According to r2SCAN+U+rVV10 and HSE06, hexagonal cesium nickel trichloride (P6₃/mmc) has a high-frequency dielectric constant of 3.04, an ionic dielectric constant of 3.03, a refractive index n of 1.74, a birefringence δ of 0.082, a reflectance in the transparent region below the gap of 0.073 and an electronic polarisability of 12.5 Å³ per formula unit. When it is measured, the refractive index is 1.812 (at 589 nm, along c, grain immersion in white light).